DFT results

- Ti2AlC MAX phase, antimony substituting for titanium (Sb(Ti)), site fraction 1/16: LDA density of electronic states g(E) within roughly 0.4 eV on either side of the Fermi level 0.419 states/eV per atom
- Fr3Lu(PO4)2 (space group P-3m1), fluorine substituting for oxygen (F(O)), 2d site at (1/3, 2/3, 0.87): r2SCAN with HSE06 band edges emission FWHM at 300 K for hole capture in charge state -1 0.82 eV
- Ta5W4Cu (space group P4/mmm), (110)-oriented surface, 9.1 Å thick layer: LDA calculated band gap Eg 0.0 eV
- HfFeCo4 (space group F-43m): r²SCAN fractional change in magnetic moment per fractional change in volume 0.78, modulus of hydrostatic compression 187 GPa
- RbAuF4 (space group I4/mcm): r²SCAN (remark: without LO-TO splitting) ω_max(Γ) 587 cm-1
- KSmS2(10-14) contacted by TaP(103), lattice match 2: r2SCAN+rVV10 with HSE06 band edges (remark: this method failed a lab check: a barrier's change between two metals on one substrate; 4f levels left out) Schottky barrier height for electrons 1.37 eV, Schottky barrier height for holes 1.72 eV
- cubic Y2O3, complex formed by an oxygen vacancy and interstitial hydrogen (V(O)–H(i)): HSE06 (remark: shallow levels aren't counted) highest stable charge state 3 e, lowest stable charge state q_min -2 e
- BiMg2O2(PO4) (space group Pnma), at 600 K: r²SCAN cubic-to-harmonic force ratio in percent at classical thermal displacements 19, 100 × τ_4ph⁻¹/τ_total⁻¹ for heat-carrying modes 25, coherences' conductivity κC as a percentage of total lattice thermal conductivity 34
- SrO2 (space group Pnma), interstitial H: HSE06 (remark: further charges may be stable) transition level (+1/-1) above Ev 0.71 eV, transition level (+1/-1) below Ec 3.54 eV
- VMo2O6 (space group P42/mnm): r2SCAN+U maximum local magnetic moment 1.14 Bohr magnetons, saturation magnetization 0.59 T, absolute value of the spin polarization at EF 100 %, magnetic energy difference ΔE = E_other − EFM (lowest-energy other order) 17 meV per magnetic atom
- Ca2U2O7 (space group P-1): r2SCAN+U average electron effective mass 2.50 m₀
- YPt2In5 (space group Immm): r²SCAN yttrium 4d occupation number per atom 1.8, mean energy of the filled yttrium 4d states measured from the Fermi level -2.54 eV, platinum 5d occupation number per atom 9.0, mean energy of the filled platinum 5d states measured from the Fermi level -3.61 eV, indium 5s occupation number per atom 1.0, mean energy of the filled indium 5s states measured from the Fermi level -6.14 eV
- TaRhCoZn (space group F-43m), +2.4% equibiaxial strain in (110): WC atomic volume 14 A^3/atom
- Pd5AuIn3 (space group P63/mcm): r²SCAN Vzz at the In nucleus 9.80 ×10²¹ V/m², In quadrupolar asymmetry parameter ηQ 0.63, abs(CQ) for In 183 MHz, highest ν_NQR(In) 29.5 MHz
- NiGe2 (space group Cmce), (100)-oriented surface, outermost layer half a layer of Ge, subsurface Ni: r²SCAN workfunction 4.7 eV
- ScInTe3 (space group Cmc21), start: r²SCAN, carriers: electrons: G0W0 from r2SCAN, with spin-orbit coupling where it matters, at 300 K m*_DOS (electrons, G0W0) 2.12 m₀
- C18H20Cu2I2N2O4S2 (space group P-1): r2SCAN+rVV10 mean atoms-in-molecules (AIM) basin volume for N 10.8 Å^3, mean atoms-in-molecules (AIM) basin volume for H 6.2 Å^3, mean atoms-in-molecules (AIM) basin volume for Cu 15.2 Å^3, mean atoms-in-molecules (AIM) basin volume for C 8.5 Å^3, mean atoms-in-molecules (AIM) basin volume for O 18.1 Å^3, mean atoms-in-molecules (AIM) basin volume for S 21.3 Å^3
- LiPd2O4 (space group Imma): r²SCAN c-axis hole mass mh,c 4.4 m₀, mh* along a 6.5 m₀, hole eff. mass (b direction) 19 m₀
- EuGdMg2 (space group P4/mmm), Gd-155 Moessbauer spectrometry: r²SCAN δ(Gd) relative to the SmPd3 source 0.26 mm/s, Gd quadrupole interaction eQV_zz 2.52 mm/s, Vzz at the Gd nucleus 5.73 ×10²¹ V/m², Gd quadrupolar asymmetry parameter ηQ 0.15
- BaTi4Se8 (space group R-3m): r2SCAN+rVV10 fractional change in magnetic moment per fractional change in volume 2.62, modulus of hydrostatic compression 34.7 GPa
- gamma-GaSe (space group R3m), +1.6% uniaxial strain along [1-100]: r2SCAN+D3(BJ) atomic volume 25 A^3/atom [experimental value: unstrained GaSe (P63/mmc): volume = 24.24 Å³/atom (diffraction)]
- HfZr2TaN4 (space group P2/m): LDA density of electronic states g(E) within roughly 0.2 eV on either side of the Fermi level 0.353 states/eV per atom
- Fe2CoPb (space group F-43m): PET-OMat-S (machine-learned potential) atomic volume 14 A^3/atom
- Sc5CoAl4 (space group P4/mmm): r²SCAN Co atomic magnetic moment μ(Co) 1.47 Bohr magnetons